Calculated properties

C2HCl5 (space group Pnma), at 1 GPa / rVV10 / hole conductivity effective mass (directional harmonic mean) 2.639 m_0
B20 nickel monosilicide / DFT-r2SCAN / maximum phonon wavenumber 401 cm^-1 / average phonon frequency ⟨ω⟩ 236 cm^-1 / Debye temperature from the mean phonon frequency 453 K / widest gap in the phonon density of states 30 cm^-1 / zero-point vibrational energy (ZPVE) 43.9 meV atom⁻¹ / specific isochoric heat capacity cv at T = 298 K 0.510 J/g·K; vs lab value: NiSi (Pnma): Debye temperature 497 K (single crystal, calorimetric, T^3 term of the low-temperature specific heat)
film of SrF2(110) (Fm-3m) on LiRhO2(10-14) (R-3m) / r2SCAN+rVV10 with HSE06 band edges / valence band offset (SrF2 relative to LiRhO2) -4.37 eV / conduction band offset (SrF2 relative to LiRhO2) 1.32 eV
DyCuPb (space group P6_3mc), conduction-band electrons / r2SCAN + SOC (remark: The undoped crystal's own electrons and holes change the coefficient by 10 μV/K or more up to 10²¹ per cm³ at 300 K, up to 10²¹ at 600 K and up to 10²¹ at 900 K, and the second set's often at heavier doping and lower temperature too. Those values hang on the overlap, and on giving electrons and holes the same relaxation time. r2SCAN can close a real gap. In the DFT code and without spin-orbit coupling, HSE06 gives these bands no gap) / maximum PF/τ at room temperature 2.1 ×10¹⁰ W/(m K² s) / maximum PF/τ at 600 K 8.3 ×10¹⁰ W/(m K² s) / maximum PF/τ at 900 K 16 ×10¹⁰ W/(m K² s)
Hf2WSi2 (space group P4/mbm) / DFT-r2SCAN / imaginary dielectric function ε2 (interband only) at 3 eV 16 / imaginary dielectric function ε2 (interband only) at 5 eV 11
BaCaZrSnO6 (space group F-43m) / DFT-HSE06 / calculated Eg^dir 5.65 eV / calculated electronic band gap Eg with SOC included 5.64 eV / calculated spin-orbit-corrected direct band-gap energy 5.64 eV
Ba5Sb4 (space group Cmce), p-type carriers / r2SCAN + SOC (remark: The undoped crystal's own electrons and holes change the coefficient by 10 μV/K or more up to 10¹⁹ per cm³ at 600 K and up to 10²⁰ at 900 K, and the second set's often at heavier doping and lower temperature too. Those values hang on the gap, and on giving electrons and holes the same relaxation time. r2SCAN usually makes a gap too narrow. HSE06 gives these bands a gap of 0.69 eV) / thermoelectric power at 600 K and a carrier density of 1e+18 cm⁻³ 195 uV/K / thermoelectric power at 600 K and a carrier density of 1e+19 cm⁻³ 323 uV/K / thermoelectric power at 600 K and a carrier density of 1e+20 cm⁻³ 178 uV/K / thermoelectric power at 600 K and a carrier density of 1e+21 cm⁻³ 18 uV/K
Au2InSn2Si3 (space group R-3m) / DFT-r2SCAN / theoretical density 7.45 g/cm3 / signed distance to the hull of all other phases (positive above) 84 meV atom⁻¹ / energy of cohesion 3.75 eV atom⁻¹ / DOS at the Fermi level 0.24 per eV per atom
FrTlCuF6 (space group Imma) / DFT-HSE06 / calculated bandgap energy 3.10 eV
yttrium disulfide (space group P2_1/c) / DFT-r2SCAN / bulk modulus B0 85 GPa
iron tetraphosphide (space group C222_1), p-type carriers / r2SCAN + SOC (remark: The undoped crystal's own electrons and holes change the coefficient by 10 μV/K or more up to 10¹⁸ per cm³ at 900 K, and the second set's often at heavier doping and lower temperature too. Those values hang on the gap, and on giving electrons and holes the same relaxation time. r2SCAN usually makes a gap too narrow. HSE06 gives these bands a gap of 1.81 eV) / thermoelectric power at room temperature and a carrier density of 1e+18 cm⁻³ 571 uV/K / thermoelectric power at room temperature and a carrier density of 1e+19 cm⁻³ 375 uV/K / thermoelectric power at room temperature and a carrier density of 1e+20 cm⁻³ 194 uV/K / thermoelectric power at room temperature and a carrier density of 1e+21 cm⁻³ 64 uV/K
CrTa2O6 (space group P4_2/mnm), (110) face, outermost layer 3 O, subsurface Cr2Ta4O6 / DFT-r2SCAN / outward relaxation of surface O atoms relative to the slab center -0.03 Å
YBi3Se4F4 (space group P3m1) / r2SCAN+rVV10+SOC / E_f -1.78 eV atom⁻¹
Zr2CuGa2 (space group C2/m) / DFT-r2SCAN / 4p-projected electron count per Ga site in the occupied bands 2.6 / DOS-weighted average of E − EF over occupied Ga 4p states -2.48 eV
Ba3Ga2Al3 (space group P6_3/mmc) / DFT-r2SCAN / imaginary dielectric function ε2 (interband only) at 3 eV 14 / imaginary dielectric function ε2 (interband only) at 5 eV 4.7
Bi2Sn3Se6 (space group R-3m) / r2SCAN+rVV10 / exfoliation energy normalised by in-plane area 18.9 meV/Å² / energy of exfoliation 26 meV atom⁻¹ / monolayer E_vac − E_VBM 5.28 eV
SrSi2-type barium disilicide, (001) face, 8.3 Å thin film / DFT-HSE06 / work function 3.13 eV
TaFeSi2 (space group Pbam) / DFT-r2SCAN / theoretical density 9.40 g/cm3 / signed distance to the hull of all other phases (positive above) 28 meV atom⁻¹ / energy of cohesion 5.92 eV atom⁻¹ / DOS at the Fermi level 0.47 per eV per atom
α-strontium metasilicate (space group C2/c), (001) plane strained biaxially by +3.6% / r2SCAN+D3(BJ) / average ε∞ 2.591 / directionally averaged long-wavelength refractive index 1.610; vs lab value: unstrained SrSiO3 (C2/c): refractive index 1.634 (at 656 nm, greatest principal value, immersion method)
Co3Ge (space group P63/mmc) / vdW-DF-cx / calculated bandgap energy 0.00 eV
Tb4HgS2 (space group Cmcm) / DFT-r2SCAN / rigidity modulus 36 GPa / elastic modulus 95 GPa
TaVMoP3 (space group Cm) / DFT-HSE06 / calculated bandgap energy 0.00 eV
ScHf4N5 (space group I4/m) / DFT-r2SCAN / rigidity modulus 179 GPa / elastic modulus 439 GPa / Poisson coefficient 0.23 / theoretical density 12 g/cm3 / K 270 GPa / A^U 0.22
HfFe4Zn (space group F-43m) / DFT-r2SCAN / abs(m_spin) on Hf (SOC) 0.52 μ_B / abs(m_spin) on Fe (SOC) 2.48 μ_B / total spin magnetic moment with spin-orbit coupling 8.54 μB per formula unit